Computed values

1. YPtSb in F-43m, on the r2SCAN structure: r²SCAN with independent particles and HSE06's gap, where absorption reaches 1 per μm calculated optical gap 0.85 eV; vs experimental value: band gap 0.16 eV (high-temperature resistivity)
2. TbMnO₃ (terbium manganite) in Pnma, orthorhombic, cell and ions relaxed in r2SCAN+U: r²SCAN+U with independent particles and r²SCAN+U's gap, where absorption reaches 1 per μm (remark: 4f levels left out) calculated optical gap 1.32 eV; vs experimental value: smallest direct gap 1.7 eV (single crystal, 295 K, ellipsometry)
3. MgO (magnesium oxide) in Fm3̄m, cubic, structure from r2SCAN relaxation: r²SCAN with independent particles and G0W0's gap, where absorption reaches 1 per μm calculated optical gap 8.12 eV; vs experimental value: band gap 7.5 eV (rocksalt, approximate value)